Compound, Symmetry, System, Method, Remark, Result, experiment
Ag2Cu2TiS4, "I-42m, No. 121", -, HISS, -, lowest q = 0 optical phonon frequency ν_opt (minus sign if imaginary) 51.04 cm^-1, -
Dy7Ir2Te2, Imm2, -, r2SCAN meta-GGA, -, nearest-neighbour Dy–Ir distance 2.84 Å; nearest-neighbour Dy–Te distance 3.12 Å, -
Na3NdSc2Te6, "C2/m, No. 12", "Sc-on-Nd antisite defect, growth conditions most conducive to defect formation", r2SCAN+rVV10 with HSE06 band edges, -, formation energy with the Fermi level at midgap -0.08 eV, -
CeSiO4, "I41/amd, No. 141", -, HSE06 hybrid DFT, -, calculated band gap 3.33 eV, -
Nd3Te4, I-43d, -, vdW-DF-cx, 4f moments left out, magnetic moment 0.00 μB per atom, -
CdSnZn2O4, "P2/m, No. 10", -, DFT (PBEsol), -, ΔEf -1.08 eV atom⁻¹, -
Ga2O3, Pbcn, -, r2SCAN meta-GGA, -, lowest q = 0 optical phonon frequency ν_opt (minus sign if imaginary) 139.1 cm^-1, -
film of tetragonal silver aluminum selenide (103) on tetragonal copper gallium telluride (103), -, -, r2SCAN+rVV10 with HSE06 band edges, not checked against measurements, ΔEv (film relative to the substrate) -1.21 eV; ΔEc (film relative to the substrate) -0.10 eV, -
BaLaIrO6, "P312, No. 149", -, HSE06 hybrid DFT, -, largest absolute integrated magnetization in any Ir atomic sphere 0.78 μB; largest absolute integrated magnetization in any O atomic sphere 0.13 μB, -
MgMnSnS4, "Imma, No. 74", -, r2SCAN meta-GGA, -, bulk elastic modulus 68 GPa, -
Tl2PoCl6, "P21/c, No. 14", -, r2SCAN+rVV10, -, Tl-site Vzz 3.63 ×10²¹ V/m²; EFG asymmetry (Tl) 0.62; Po-site Vzz 0.74 ×10²¹ V/m²; EFG asymmetry (Po) 0.99, -
Li2AuGa(210) slab, "F-43m, No. 216", -, r2SCAN meta-GGA, -, vacuum work function 3.49 eV, -
CsBiGeS4, "P21/c, No. 14", -, r2SCAN+rVV10, -, calculated band gap 2.11 eV, CsBiGeS4 (monoclinic): band gap = 2.28 eV
beta-MnB, -, -, r2SCAN meta-GGA, -, zero-point volume expansion 0.90 % of volume; V(300 K) 8.42 Å³/atom; mass density at 300 K 6.48 g cm⁻³; bulk modulus without zero-point or thermal effects 261 GPa; volumetric elastic modulus at 0 K 251 GPa; volumetric elastic modulus at 300 K 248 GPa, "volume = 8.58 Å³/atom (diffraction), density = 6.2 g/cm³ (288 K)"
ZnCd2Se3, "P3m1, No. 156", -, Stillinger-Weber (force field), -, lowest q = 0 optical phonon frequency ν_opt (minus sign if imaginary) 31.83 cm^-1, -
Ti6InSi, "P-6m2, No. 187", -, r2SCAN meta-GGA, -, mean Ti Bader volume 14.0 Å³; mean In Bader volume 25.4 Å³; mean Si Bader volume 24.4 Å³, -